First-principles data

## ZrTiO4 (C2), +3% biaxial strain in the (001) plane
DD-PBE0 results
theoretical energy band gap: 4.80 eV
measured: unstrained ZrTiO4 (alloy, Pbcn): band gap = 3.65 eV (diffuse reflectance at room temperature)